First-principles data

Crystal, Space group, System, Method, Remark, Result, observed
"solid solution of 35 mol% GaP in GaAs, Zn-doped at a level of 10^19.3 cm⁻³, grown under hydrogen (10^−1 bar, 1000 °C, anion share 0.6) and thermally annealed at 475 °C", -, -, VASP (PBEsol with hybrid band edges), -, log₁₀ of the hole density in cm⁻³ 19.27; acceptor ionization energy 0.0303 eV; dopant supersaturation -0.410 eV, -
Lu4IrAu3, Pmm2, no spin, DFT (r2SCAN), -, cell volume per atom 21.6 Å3/atom, -
SnInAuPd2, "P3m1, #156", -, DFT-PBEsol, -, (ρλ)_ab 9.970 10⁻¹⁶ Ω m²; ρ0λ along c 15.76 10⁻¹⁶ Ω m²; Voigt-Reuss-Hill Poisson ratio ν_VRH 0.378; longitudinal wave velocity of the polycrystalline aggregate 3.915 km/s; transverse elastic wave velocity in the polycrystal 1.734 km/s; elastic-constant Debye temperature TD 218.6 K, -
LiMgPdSn, F-43m, -, PET-OMAD-S (machine-learned potential), -, cell volume per atom 16.6 Å3/atom, volume 16.54 Å³/atom (diffraction)
ordered PbZr0.5Ti0.5O3, "Pmm2, #25", "(001) biaxial strain, ε∥ = +1%, ε⊥ = 0", HSE03, -, calculated min. direct gap 3.397 eV, -
gamma-VH2, Fm-3m, -, DFT-PBE, -, unit-cell edge length a 4.211 Å; mass density 4.712 g cm⁻³; mean nearest-neighbor separation 1.823 Å, "a = 4.275 Å (CaF2 type), density 4.51 g/cm³"
TiSiC2, "P3m1, #156", -2% strain applied along the [0001] axis, DFT-PBEsol, -, cell volume per atom 11.4 Å3/atom, -
TiTaC, P3m1, -, DFT-PBEsol, without LO-TO splitting, maximum zone-center phonon frequency (no LO-TO splitting) 645 cm^-1, -
GdOF, "Pnma, #62", -, DFT-PBE, -, calculated energy gap 3.42 eV, -
SnS, P21/m, -, hybrid DFT (HSE06), -, calculated lowest direct bandgap 1.24 eV, "SnS (orthorhombic, Pnma): smallest direct gap 1.3 eV (bulk)"
BiSr2, "I4/mmm, #139", -, hybrid DFT (HSE06), -, calculated energy gap 0.00 eV, -
glaserite-type Rb1.5Na0.5RuO4, -, -, DFT (r2SCAN), -, mass density 4.03 g cm⁻³; signed distance to the hull of all other phases (positive above) 1 meV atom⁻¹; cohesive energy (E_coh) 4.23 eV atom⁻¹, -
ZrThBa2O6, "C2/m, #12", -, DFT (r2SCAN), -, mass density 6.97 g cm⁻³; signed distance to the hull of all other phases (positive above) 35 meV atom⁻¹; cohesive energy (E_coh) 6.86 eV atom⁻¹, -
defect chalcopyrite CdIn2Te4, I-4, -, r2SCAN+rVV10, -, mass density 5.73 g cm⁻³; signed distance to the hull of all other phases (positive above) -18 meV atom⁻¹; cohesive energy (E_coh) 2.85 eV atom⁻¹, density 5.9 g/cm³ (defect chalcopyrite)
Li2RhSi, F-43m, -, DFT (r2SCAN), -, mass density 4.94 g cm⁻³; signed distance to the hull of all other phases (positive above) 75 meV atom⁻¹; cohesive energy (E_coh) 3.87 eV atom⁻¹; D(EF) 0.37 per eV per atom, -
ZrS, P4/nmm, +6.75% shear strain between [100] and [001], AM05, doubtful, average Fermi velocity 4.980 10⁵ m/s, -
MgBaGe, "Pnma, #62", -, DFT (r2SCAN), -, E_f -0.59 eV atom⁻¹, -
Y2GeI2, "P-3m1, #164", -, hybrid DFT (HSE06), -, calculated lowest direct bandgap 0.99 eV, -
AuMo, "Pm-3m, #221", -, WC, -, calculated energy gap 0.00 eV, -
rock-salt AgCl, -, external pressure of 4 GPa, PBE+D3(BJ), -, electron effective mass m* 0.26 m_0, "AgCl (Fm-3m) at ambient pressure: electron mass 0.431 m_e (polaron mass, low temperature, cyclotron resonance)"
AlNaCs2F6, "Fm-3m, #225", -, DD-r2SCANH with spin-orbit coupling, -, calculated energy gap 12.56 eV, -
InNaO2, "R-3m, #166", -, hybrid DFT (HSE06), -, cell volume per atom 12.4 Å3/atom, -
Li9Cr2F15, Cm, -, PBE0, -, maximum local magnetic moment 2.41 Bohr magnetons; saturation magnetisation μ_0M_s 0.28 T; E(lowest non-FM order) − E(FM) 0.0 meV per magnetic atom, -
Be2YC2, "P-3m1, #164", -, DFT (r2SCAN), -, mass density 4.12 g cm⁻³; signed distance to the hull of all other phases (positive above) 201 meV atom⁻¹; cohesive energy (E_coh) 5.55 eV atom⁻¹; D(EF) 0.38 per eV per atom, -
Zr2Rh, I4/mcm, -, r2SCAN+rVV10, -, spectral width of the hyperbolic region 0.00 eV; C* 6; CIELAB lightness 81; a* (redness/greenness) -2; b* 5; lowest plasma energy Ep over electric-field directions 3.64 eV, -
BeH2, P3121, -, DFT (r2SCAN), -, reciprocal of the direction-averaged inverse hole effective mass 4.745 m_0, -
CrSe2, Pnnm, -, DFT (r2SCAN), -, magnetization M 0.68 μ_B/atom, -
YNaCs2Cl6, "Fm-3m, #225", -, HSE06@PBE, -, calculated min. direct gap 6.696 eV, -
BeYbF4, "I41/a, #88", -, DFT (r2SCAN), -, mass density 6.36 g cm⁻³; signed distance to the hull of all other phases (positive above) -20 meV atom⁻¹; cohesive energy (E_coh) 5.34 eV atom⁻¹, -
AgF3, C2/c, -, hybrid DFT (HSE06), -, E_f -0.95 eV atom⁻¹, -
fluorite-type NiSi2, -, -, DFT-PBE, -, bulk modulus B 145 GPa, -
AcSr2N2Cl, "P-3m1, #164", -, DFT (r2SCAN), -, mass density 5.74 g cm⁻³; signed distance to the hull of all other phases (positive above) 2 meV atom⁻¹; cohesive energy (E_coh) 4.55 eV atom⁻¹, -